We ran r2SCAN+rVV10 on ZrP2S6 (space group Fdd2) and found that its mean Bader charge (Zr) is 2.19 e, its mean Bader charge (P) is 1.33 e and its mean Bader charge (S) is -0.81 e. When FePd$_{6}$Cu (space group P4/mmm) is calculated with DFT (r2SCAN), the interband ε2 (3 eV) is 11 and the interband ε2 (5 eV) is 5.2. When ZrSnS$_{2}$ (space group P6$_{3}$/mmc) is calculated with DFT (r2SCAN), the mean Bader basin volume (Zr) is 13.5 Å³, the mean Bader basin volume (Sn) is 30.5 Å³ and the mean Bader basin volume (S) is 25.3 Å³. When tetragonal NbAs(103)/4H-CdBr$_{2}$(0001) [4H polytype] is calculated with r2SCAN+rVV10 (remark: this method failed a lab check: work of separation), the work of separation is 0.25 J/m². When amorphous 15.6La$_{2}$O$_{3}$-84.4TeO$_{2}$ (mol%) is calculated with r2SCAN+rVV10 (remark: a learned potential made the glass), the Cahill-Pohl minimum thermal conductivity at 300 K is 0.54 W/(m K), the Cahill-Pohl minimum thermal conductivity at high temperature is 0.56 W/(m K), the longitudinal speed of sound is 3.14 km/s and the transverse speed of sound is 1.72 km/s. We ran DFT (r2SCAN) on the (112) surface of Ta2Nb3Mo2 (space group I4mm) and found that its surface energy is 2.72 J/m2. We ran DFT (r2SCAN) on CaY$_{3}$Ni$_{8}$ (space group R3m) and found that its nearest neighbours (Ni–Ni) is 2.50 Å, its nearest neighbours (Y–Ni) is 2.91 Å and its nearest neighbours (Ca–Ni) is 2.95 Å. When orthorhombic ZrPtGe(001)/cubic Ge(111) is calculated with r2SCAN+rVV10, the shortest distance across is 2.45 Å and the interface dipole is -0.02 eV. When BaAu$_{2}$VSe$_{4}$ (space group I222) (alternating spin-up and spin-down (110) planes) is calculated with DFT (r2SCAN) (remark: doubtful: it includes the strain energy of another functional's geometry), the energy relative to the ferromagnetic start is -5.80 meV per V atom. We ran r2SCAN+rVV10 on V2O5 (space group C2/c) and found that its net moment is 0.00 μB/atom. We ran HSE06+D3(BJ) on monoclinic silicon arsenide (at p = 6 GPa) and found that its volume is 18.9 Å³/atom. We ran hybrid DFT (HSE06) on C at the N position (CN) in a-Si$_{42.86}$N$_{57.14}$ (remark: this method missed its lab check in oxides; a learned potential made the glass) and found that its standard deviation over sites of the vertical level above valence band (charge 0 to -1) is 0.51 eV and its standard deviation over sites of the vertical level above valence band (charge -1 to 0) is 0.28 eV. We ran DFT (r2SCAN) on Mg$_{2}$Fe$_{3}$Sn (space group R-3m) and found that its sizes of spin moments (with spin-orbit coupling, Fe) is 2.74 μB. We ran WC on Hf2Nb3MoC4 (space group P3m1) (remark: doubtful: it includes the strain energy of another functional's geometry) and found that its energy of formation is -0.40 eV/atom. When a (21-34) slab of Ho$_{3}$ScO$_{6}$ (space group R-3) is calculated with DFT (r2SCAN), the surface energy is 1.42 J/m2. We ran hybrid DFT (HSE06) on Ti$_{3}$O$_{5}$ (trititanium pentoxide) (space group P2/c) and found that its theoretical band gap is 1.64 eV. As measured, Ti3O5 (C2/m) has a band gap of 0.14 eV. We ran DFT (r2SCAN) on 193Ir Mössbauer spectroscopy of LaIrGa$_{2}$Al$_{4}$ (space group P4/mmm) and found that its isomer shift against Ir metal (Ir) is 1.02 mm/s. We ran DFT (r2SCAN) on the B 1s core level of BN (boron nitride) (space group P6$_{3}$/mmc) (reference: ZrB2, in space group 191) and found that its binding energy from the valence band top is 188.73 eV, its binding energy shift is 0.83 eV, its initial state part of the shift is -1.51 eV and its screening part of the shift is 2.34 eV. We ran r2SCAN+rVV10 on Mn2SCl2 (space group P-3m1) and found that its electron density of states mass is 6.0 m_e, its effective density of conduction states at 300 K is 3.7e+20 per cm³, its distance to the next conduction band of its spin is 1.03 eV, its hole mass is 1.8 m_e, its hole density of states mass is 3.9 m_e and its effective density of valence states at 300 K is 1.9e+20 per cm³. We ran DFT (r2SCAN) on Y$_{6}$As$_{3}$P$_{2}$S (space group C2/m) and found that its field gradient Vzz (P) is -0.41 ×10²¹ V/m², its field gradient's asymmetry (P) is 0.69, its field gradient Vzz (S) is 0.79 ×10²¹ V/m², its field gradient's asymmetry (S) is 0.82, its quadrupole coupling size (S) is 1.33 MHz and its highest NQR line (S) is 0.734 MHz. We ran DFT (r2SCAN) on a (3 1 1) slab of NbNi (space group Fd-3m) (NSP calculation) and found that its surface energy is 2.54 J/m2. When Hf$_{2}$ZrRh (space group P4/mmm) is calculated with DFT (r2SCAN), the bulk modulus is 132 GPa. We ran hybrid DFT (HSE06) on Mn$_{3}$TeO$_{8}$ (space group C2/m) and found that its theoretical band gap is 2.17 eV. We ran DFT (r2SCAN) on Ba$_{2}$RhZn (space group P2$_{1}$/m) and found that its mean Bader charge (Ba) is 1.04 e, its mean Bader charge (Rh) is -1.53 e and its mean Bader charge (Zn) is -0.55 e.